First-principles data

formula  space group  theory  remark  formation enthalpy [eV per atom]  experimental value
BaPa₂O₆  P3̄1m, #162  DFT-r2SCAN  -  -3.70  -
SrPdIrAl5  Imm2  DFT-r2SCAN  -  -0.70  -
MgPb₂S₃  Immm, #71  DFT-r2SCAN  -  -0.94  -
Li₃MnSbO₆  C2, #5  r2SCAN+U  -  -2.04  -
La2RhPdP2  P-6m2  DFT-r2SCAN  -  -1.42  -
MnTe  Pnma, #62  r2SCAN+rVV10  -  -0.52  MnTe (P63/mmc): formation enthalpy -111.3 kJ/mol (powder, 298 K, calorimetry)
Ti₈Mo₂NiPt  I4/mmm, #139  OFR2  doubtful: it includes the strain energy of another functional's geometry  -0.26  -
SrIrGe  P6₃/mmc, #194  DFT-r2SCAN  -  -0.63  -
Nb₂Co₃Ga  P6₃/mmc, #194  DFT-r2SCAN  -  -0.22  -
Tl₃MnSb₂S₆  P1̄, #2  DFT-r2SCAN  -  -0.48  -
TaNb₂P₅  Cmc2₁, #36  DFT (LDA)  doubtful: it includes the strain energy of another functional's geometry  -0.40  -
Cs₂LaBiS₄  P2/m, #10  r2SCAN+D4  doubtful: it includes the strain energy of another functional's geometry  -1.60  -
Hf₂FeIr₂CuGa₂  P4̄m2, #115  DFT-PBEsol  -  -0.55  -
SrGe₂O₅  Pnma, #62  DFT-r2SCAN  -  -2.20  -
La₂TiN₂S₂  I4/mmm, #139  PET-OMAD-S (machine-learned potential)  -  -1.74  -
Lu₂TeS₂  Immm, #71  r2SCAN+rVV10  -  -2.06  -